1. Nb₃Mo in Fm3̄m: r²SCAN bulk modulus 197 GPa; vs experimental value: Nb0.75Mo0.25 (alloy, Im-3m): bulk modulus 188.8 GPa (298 K, ultrasonic pulse superposition)
2. delafossite silver nickel oxide in R3̄m: r2SCAN+U bulk modulus 155 GPa
3. Rb₄TiO₄ in P1̄: r²SCAN bulk modulus 35 GPa
4. ordered ZrAl₀.₅In₀.₅ in I4/mmm: GGA-PBEsol bulk modulus 108 GPa
5. RuB2-type osmium diboride: r²SCAN bulk modulus 324 GPa; vs experimental value: bulk modulus 343 GPa (equation of state)
6. Na₂SiO₃ (disodium metasilicate) in Cmc2₁: r²SCAN bulk modulus 69 GPa
7. Y2(SO4)3 in C2/c: r²SCAN bulk modulus 70 GPa
8. ZnInAlTe₄ in I4̄: r2SCAN+rVV10 bulk modulus 34 GPa
9. SrMnC in P4/nmm: r2SCAN+rVV10 bulk modulus 69 GPa
10. LaPt₃Sn in P4mm: r²SCAN bulk modulus 118 GPa
11. Fe₃RuCu₂Al₆ in I4mm: PET-OMat-S (machine-learned potential) bulk modulus 152 GPa
12. SrBiO3 in R-3: r²SCAN bulk modulus 93 GPa
13. Y3AgAu2Zn2In in Amm2: r²SCAN bulk modulus 89 GPa
14. IrOs2O6 in P42/mnm: r²SCAN bulk modulus 299 GPa
15. AgAuZnSiTe₄ in I4̄: GGA-PBEsol bulk modulus 53 GPa
16. VRh₂Ir in P4/mmm: r²SCAN bulk modulus 303 GPa
17. TbMoO4F in P21/c: r²SCAN bulk modulus 92 GPa
18. K₂BaF₄ in I4₁/amd: r²SCAN bulk modulus 45 GPa
19. Sr₃Pd₄In₄ in I4̄3m: r²SCAN bulk modulus 67 GPa
20. Ag₂HgSnSe₂S₂ in C2: r2SCAN+rVV10 bulk modulus 42 GPa
21. C6H8Be2F6N4 in C2/c: r2SCAN+rVV10 bulk modulus 26 GPa
22. La₄YAu₅ in P4/mmm: r²SCAN bulk modulus 75 GPa
23. Tl₄UO₂(CO₃)₃ in C2/c: r²SCAN bulk modulus 27 GPa
24. Ti₄WC₅ in R3̄m: r²SCAN bulk modulus 287 GPa